{"compound": "Y₃Pt₂Ge₄", "space_group": "C2/m, no. 12", "method": "r2SCAN", "permittivity at 633 nm (ε1)": 0.90, "permittivity at 633 nm (ε2)": 16}
{"compound": "hexagonal gadolinium oxide", "space_group": "P3̄m1, no. 164", "system": "(101̄0) plane strained biaxially by -3.6%", "method": "HISS", "theoretical band gap [eV]": 5.96, "measured": "unstrained Gd2O3 (Ia-3): band gap 5.4 eV (at an unstated temperature)"}
{"compound": "NbFeAs", "space_group": "Pnma, no. 62", "method": "r2SCAN", "states at the Fermi level per eV per atom of its element (Nb 4d)": 0.76, "states at the Fermi level per eV per atom of its element (Fe 3d)": 0.71, "states at the Fermi level per eV per atom of its element (As 4s)": 0.014, "states at the Fermi level per eV per atom of its element (As 4p)": 0.10}
{"compound": "MgTe0.889Se0.111", "space_group": "F-43m", "system": "random alloy", "method": "r2SCAN+rVV10", "mean nearest neighbour distances (Mg–Te) [Å]": 2.78, "mean nearest neighbour distances (Mg–Se) [Å]": 2.61}
{"compound": "AgZn2AlSe4", "space_group": "I-42m", "method": "r2SCAN", "rms displacement along one axis at 0 K (Ag) [Å]": 0.052, "rms displacement along one axis at 0 K (Zn) [Å]": 0.050, "rms displacement along one axis at 0 K (Al) [Å]": 0.052, "rms displacement along one axis at 0 K (Se) [Å]": 0.043}
{"compound": "Sc4IrAg3", "space_group": "R-3m", "method": "r2SCAN", "states at the Fermi level [per eV per atom]": 0.71}
{"compound": "Ti₆GaAl₅", "space_group": "P2/m, no. 10", "method": "r2SCAN", "magnetic moment [μB/atom]": 0.00}
{"compound": "Ba₂UNbO₆", "space_group": "C2/m, no. 12", "method": "r2SCAN+U", "site moments (U) [μB]": 1.71, "site moments (Nb) [μB]": 0.42}